Calculated properties

We ran r2SCAN+rVV10 on PuICl2 [Cmcm] and found that its electron effective mass m_n* (density of states) is 5.4 m_e, its CB effective density of states at room temperature is 3.1e+20 cm⁻³, its energy distance to the next-lowest conduction band with the same spin orientation is 0.00 eV, its energy separation to the opposite-spin conduction band minimum is 1.72 eV, its hole mass is 5.4 m_e and its hole DOS effective mass is 3.8 m_e.
We ran r2SCAN+rVV10 on CdHSF [Pmn21] and found that its magnetic moment per atom is 0.0 μB/atom.
We ran N12 on Ir5Rh4 [Immm] and found that its electronic DOS in a window of about ±0.2 eV centered on the Fermi energy is 1.126 states/eV per atom.
Experiment gives unstrained Bi2Te2Se (kawazulite, rhombohedral tetradymite-type, R-3m) a band gap of 0.3 eV (single crystal, 295 K, infrared reflectance with Kramers-Kronig analysis). We ran GW (G₀W₀@r2SCAN) on kawazulite (Bi2Te2Se) (+1.5% uniaxial strain along [1-100]) and found that its computed electronic band gap is 0.6 eV.